{"formula": "KN3", "sg": "R-3m", "xc": "r²SCAN", "D_calc [g/cm3]": 2.02, "formation energy with respect to competing phases [meV atom⁻¹]": 59, "cohesive energy per atom [eV per atom]": 3.94, "experimental value": "KN3 (I4/mcm): density = 2.038 g/cm³"}
{"formula": "NaPb", "sg": "P4/mmm", "xc": "PET-OMAD-S (machine-learned potential)", "lowest optical phonon frequency at Γ (imaginary shown as negative) [cm-1]": 102.7}
{"formula": "AlNbO4", "sg": "Pnc2", "xc": "r²SCAN", "remark": "doubtful: it includes the strain energy of another functional's geometry", "ΔEf [eV per atom]": -3.05}
{"formula": "Pd2ZrS4", "sg": "I41/a", "xc": "r²SCAN", "D_calc [g/cm3]": 5.67, "formation energy with respect to competing phases [meV atom⁻¹]": 33, "cohesive energy per atom [eV per atom]": 4.67}
{"formula": "AlPS4", "sg": "P-42c", "case": "+2.4% (001) biaxial strain, out-of-plane dimension fixed", "xc": "PBE+D3(BJ)", "ε(0)": 6.0}
{"formula": "La2UO6", "sg": "C2/m", "xc": "r²SCAN", "total magnetic moment per atom [μ_B/atom]": 0.00}
{"formula": "BaLaPS", "sg": "Pnma", "xc": "r2SCAN+rVV10", "ΔEf [eV per atom]": -1.94}
{"formula": "SrAlSiH", "sg": "P3m1", "case": "-0.75% equibiaxial strain in (0001)", "xc": "PBE0@PBE", "computed bandgap [eV]": 1.66, "experimental value": "unstrained SrAlSiH (P3m1): optical gap = 0.63 eV (at an unstated temperature, by optical absorption)"}
{"formula": "LiLa2VO6", "sg": "P21/c", "xc": "r²SCAN", "ΔEf [eV per atom]": -3.20}
{"formula": "TlSbS2", "sg": "P4122", "xc": "HSE", "mean atomic volume [Å³/atom]": 30.9, "experimental value": "TlSbS2 (P-1): volume = 26.66 Å³/atom (diffraction)"}
{"formula": "Rb2HfS3", "sg": "Cmc21", "xc": "GGA-PBE", "D_calc [g/cm3]": 3.22, "formation energy with respect to competing phases [meV atom⁻¹]": 10, "cohesive energy per atom [eV per atom]": 4.28}
{"formula": "CaPd2As2", "sg": "I4/mmm", "xc": "GGA-PBEsol", "lowest optical phonon frequency at Γ (imaginary shown as negative) [cm-1]": 44.82}
{"formula": "BaC4O4", "sg": "I-4m2", "xc": "r²SCAN", "mean atomic volume [Å³/atom]": 15.8, "experimental value": "BaC4O4 (I4/mcm): volume = 13.94 Å³/atom (diffraction)"}
{"formula": "Zr4P4S", "sg": "I4/m", "xc": "r²SCAN", "ΔEf [eV per atom]": -1.47}
{"formula": "KPdF3", "sg": "Pm-3m", "xc": "HSE", "computed bandgap [eV]": 3.60}
{"formula": "zincblende Si0.5Ge0.5", "sg": "F-43m", "xc": "BLYP", "computed bandgap [eV]": 0.63, "experimental value": "Si0.5Ge0.5 (alloy, amorphous): optical gap = 1.45 eV (film, hydrogenated a-Si,Ge:H, about 50 at.% Ge, glow discharge, Tauc plot)"}
{"formula": "VS2Br2", "sg": "C2/m", "xc": "r2SCAN+rVV10", "D_calc [g/cm3]": 3.93, "formation energy with respect to competing phases [meV atom⁻¹]": 27, "cohesive energy per atom [eV per atom]": 3.63}
{"formula": "KNaSiF6", "sg": "F-43m", "xc": "HSE", "computed bandgap [eV]": 9.72}
{"formula": "SrLu2O4", "sg": "Fd-3m", "xc": "r²SCAN", "total magnetic moment per atom [μ_B/atom]": 0.00}
{"formula": "cubic perovskite RbPdF3", "case": "double counting: following, kelvin: 600", "xc": "PBEsol+DMFT at 600 K, paramagnetic", "gap in the paramagnetic DMFT spectral function [eV]": 3.5, "maximum single-axis long-lived local moment of the paramagnetic phase from DMFT [μB]": 1.8}
{"formula": "CdCl2", "sg": "P-31m", "xc": "r2SCAN+D4", "mean atomic volume [Å³/atom]": 24.2, "experimental value": "CdCl2 (R-3m): volume = 24.94 Å³/atom (diffraction)"}
{"formula": "pyrite-type MgTe2", "xc": "PET-OMAD-S (machine-learned potential)", "polycrystalline longitudinal sound velocity [km s⁻¹]": 3.670, "transverse sound velocity vt of the polycrystalline aggregate [km s⁻¹]": 2.098, "Debye temperature from elastic constants [K]": 227.1}
{"formula": "NaSrSb", "sg": "P-62m", "xc": "HSE", "computed minimum direct band gap [eV]": 1.56}
{"formula": "LaYN2", "sg": "R-3m", "xc": "r²SCAN", "D_calc [g/cm3]": 6.40, "formation energy with respect to competing phases [meV atom⁻¹]": 43, "cohesive energy per atom [eV per atom]": 6.10}
{"formula": "NaFe3O5", "sg": "P21", "xc": "GGA-PBE", "largest local moment [μB]": 3.18, "magnetization [T]": 0.00, "energy of the lowest non-ferromagnetic order relative to the ferromagnetic state [meV per magnetic atom]": -671}
{"formula": "Y2Co2I", "sg": "P63/mmc", "xc": "r2SCAN+rVV10, from the optical spectrum", "intraband plasma frequency [eV]": 2.46}
{"formula": "LaPd2Sb2", "sg": "P4/nmm", "xc": "r²SCAN", "ΔEf [eV per atom]": -0.95}
{"formula": "MnAl2Te4", "sg": "P-42m", "xc": "r2SCAN+rVV10", "D_calc [g/cm3]": 4.69, "formation energy with respect to competing phases [meV atom⁻¹]": 10, "cohesive energy per atom [eV per atom]": 3.53}
{"formula": "CaPd2In", "sg": "Fm-3m", "case": "wavelength: 633, thickness: 10", "xc": "PBE, for the best-conducting or the mean polarisation", "ħω_p of the lowest plasmon (most conductive polarisation or polarisation average) [eV]": 10.99}
{"formula": "Ge2SiC", "sg": "P-4m2", "xc": "GGA-PBEsol", "computed bandgap [eV]": 0.00}
{"formula": "Ca2Pd2Cd", "sg": "Immm", "xc": "PET-OMAD-S (machine-learned potential)", "compression modulus [GPa]": 65}
{"formula": "NaAg6Te4", "sg": "I4/mmm", "xc": "r2SCAN+rVV10, for the best-conducting or the mean polarisation", "ħω_p of the lowest plasmon (most conductive polarisation or polarisation average) [eV]": 12.00}